Simulation summary

Crystal  Space group  Case  expt.  Theory  Remark  Result
vanadium sesquisulfide  P-1  -  -  r²SCAN  -  V 3d orbital occupancy per atom 3.7; centre of gravity of the occupied V 3d states with respect to the Fermi energy -2.35 eV; S 3p orbital occupancy per atom 4.6; centre of gravity of the occupied S 3p states with respect to the Fermi energy -3.81 eV
face-centered cubic Ag(100)/orthorhombic Mg₂SiO₄(100) stack  -  -  -  r2SCAN+rVV10  -  shortest film–substrate distance 2.45 Å; interface dipole (ID) 1.15 eV
ZrCrB4  Pbam  -  -  r²SCAN  -  magnetic moment per atom 0.00 Bohr magnetons per atom
gallium(III) nitride  -  N-vacancy-assisted migration of N-site O, 2+ charge state  -  HSE  The guest and the vacancy have formal charges of one sign, so they may repel, and be kept together only by the definition; this method missed its lab check  activation energy for migration in the (0 0 1) plane 4.08 eV
HfSnS₂Se₂  C2/m  -  -  r2SCAN+rVV10  without LO-TO splitting  maximum zone-center phonon frequency (no LO-TO splitting) 314 1/cm
Ti₂FePtSb₂  I-42d  -  -  HSE  -  theoretical energy gap 1.60 eV
Bi₂SO₆  Cmce  -  -  r²SCAN  -  lowest photon energy hν with α ≥ 10 μm⁻¹ 2.593 eV; reflectivity at 589 nm 24.20 %; n(589 nm) 2.888; n(193 nm) 2.564; imaginary part of the refractive index at 193 nm 1.470
2H-BaMnO3  P63/mmc  (21-30) surface, ending in O over O, Ba and O  -  r2SCAN+U  -  surface energy σ 0.89 J/m^2
6H-BaCrO₃  P6₃/mmc  -  -  r2SCAN+U  has imaginary modes; without LO-TO splitting  maximum zone-center phonon frequency (no LO-TO splitting) 724 1/cm
Y₂Mo₄O₁₅  P2₁/c  Mg on the Y site, in the growth that favours it most  -  r2SCAN with HSE06 band edges  -  energy of defect formation with the Fermi level at the gap centre 1.53 eV
GdYO₂Br₂  P4mm  -  -  r2SCAN+rVV10  -  mean atomic volume 20.2 A^3/atom
Sc₄Rh₃Au  P4/mmm  -  -  r²SCAN  -  minimum Sc–Rh interatomic distance 2.78 Å; minimum Sc–Au interatomic distance 2.93 Å
Sr2Mg12Zn7  P-6  -  -  r²SCAN  -  Drude plasma energy ħΩ_p 4.54 eV; root-mean-square Fermi velocity 6.44 ×10⁵ m/s; ρλ 16.7 ×10⁻¹⁶ Ω m²; minimum plasma frequency 3.85 eV; maximum plasma frequency 5.66 eV; product of resistivity and electron mean free path along the most favourable axis 11.5 ×10⁻¹⁶ Ω m²
Fe₅B₃  I4/mcm  -  -  r²SCAN  -  d ln μ/d ln V of the magnetic moment μ 0.95; bulk modulus (K) 228 GPa
FrKTe  Pnma  -  -  r2SCAN+rVV10  -  mean Fr Bader volume 48.7 Å^3; mean K Bader volume 23.8 Å^3; mean Te Bader volume 64.6 Å^3
Ca₂InNi₂  Immm  -  -  r²SCAN  -  minimum optical phonon frequency ω_min at the Γ point (imaginary modes negative) 101.0 1/cm
UNiAl  P-62m  -  -  r²SCAN  -  heat of formation -0.37 eV atom⁻¹
ordered Ba₀.₅Sr₀.₅Zn  P4/mmm  -  -  r²SCAN  -  barium electric field gradient (Vzz) -2.34 ×10²¹ V/m²; electric field gradient asymmetry η at the barium nucleus 0.00; magnitude of the Ba quadrupole coupling constant 13.3 MHz; highest zero-field quadrupole resonance frequency of the Ba nuclei 6.67 MHz; strontium electric field gradient (Vzz) 1.42 ×10²¹ V/m²; electric field gradient asymmetry η at the strontium nucleus 0.00
LaCoGeN  P4/nmm  -  -  r²SCAN  -  incompressibility 145 GPa
CsBa₆HfRu₄O₁₈  R3m  -  -  r2SCAN+rVV10  -  mean atomic volume 15.9 A^3/atom
Bi₆MgO₈(SO₄)₂  C2  Fe on the Mg site  -  r2SCAN with HSE06 band edges  -  ZPL (h⁺ capture at q = 0) 2.43 eV; Franck–Condon relaxation energy on hole trapping by the 0 charge state 0.97 eV; average vibrational quantum for hole capture by a center of charge 0 69 meV; Huang–Rhys factor (lower bound) for hole capture in the 0 charge state 14.2; classical energy barrier for hole capture by multiphonon emission at charge 0 0.55 eV; Eem (radiative h⁺ capture, initial charge 0) 1.46 eV
Ta₄W₃Pd  Pmmm  -  -  r²SCAN  -  Im ε_inter at ħω = 0.5 eV 86; Im ε_inter at ħω = 0.75 eV 62; Im ε_inter at ħω = 1 eV 50; Im ε_inter at ħω = 1.25 eV 46; Im ε_inter at ħω = 1.5 eV 36; Im ε_inter at ħω = 2 eV 29
Ga₃O₃(PO₄)  R3m  S on the O site, site 9b at 0.21 0.79 0.77  -  HSE  further charges may be stable  (4+/2+) level relative to the valence band maximum 1.24 eV; (4+/2+) level's depth below the conduction band minimum 4.19 eV; (2+/0) level relative to the valence band maximum 1.81 eV; (2+/0) level's depth below the conduction band minimum 3.62 eV
Ca₃Mg₂Cu₂P₄  P-3m1  -  -  MACE-MPA-0 (machine-learned potential)  -  C44 45.22 GPa; Voigt-Reuss-Hill Poisson ratio ν_VRH 0.229; polycrystalline P-wave velocity 6.320 km/s; transverse acoustic velocity vT in polycrystalline form 3.748 km/s; θD from the mean sound velocity 457.1 K
Sc2MgAg2Au2In  P-4m2  -  -  r²SCAN  -  indium electric field gradient (Vzz) 2.12 ×10²¹ V/m²; electric field gradient asymmetry η at the indium nucleus 0.00; magnitude of the In quadrupole coupling constant 39.5 MHz; highest zero-field quadrupole resonance frequency of the In nuclei 6.58 MHz
Zn(OH)2  P212121  -  -  r²SCAN  -  dE_g/dP 29.4 meV/GPa; theoretical hydrostatic deformation potential of the gap (dE_g/dlnV) -1.28 eV; theoretical change in the smallest direct energy gap per unit volumetric strain -1.28 eV; bulk modulus (K) 43.4 GPa
Hf2Zr6ON  Fm-3m  -  -  GGA-PBEsol  -  polycrystalline P-wave velocity 5.373 km/s; transverse acoustic velocity vT in polycrystalline form 3.005 km/s; θD from the mean sound velocity 379.0 K
ordered Mg₀.₅Cd₀.₅Te  P-4m2  -  -  Boltzmann equation in r2SCAN  -  off-diagonal fraction κOD/κL at 300 K (BTE, r2SCAN) 0.70 %; κph anisotropy ratio (max/min, 300 K, r2SCAN-BTE) 1.17; worst-direction phonon thermal conductivity kph at 300 K (Boltzmann transport, r2SCAN) 5.36 W m-1 K-1; mean relative phonon linewidth at 300 K (r2SCAN) 1.2 %; direction-averaged lattice contribution to the thermal conductivity at 300 K from Boltzmann transport theory at the r2SCAN level 5.96 W m-1 K-1
GeSiC  I-4m2  -  -  r²SCAN  -  mean atomic volume 14.0 A^3/atom
BaCu2SnSe4  Ama2  -  band gap 1.72 eV (orthorhombic), band gap 1.72 eV (powder)  HSE  -  theoretical minimum vertical gap between the valence and conduction bands 1.54 eV; theoretical band gap in the presence of spin-orbit coupling 1.47 eV
CaLaRhNi  Amm2  -  -  GGA-PBEsol  -  mean atomic volume 21.8 A^3/atom
V₂MoGe₂  P4/mbm  +2% biaxial strain in the (110) plane  -  r2SCAN+SOC  -  D(E) averaged from about 0.2 eV below to about 0.2 eV above EF 0.814 states/eV per atom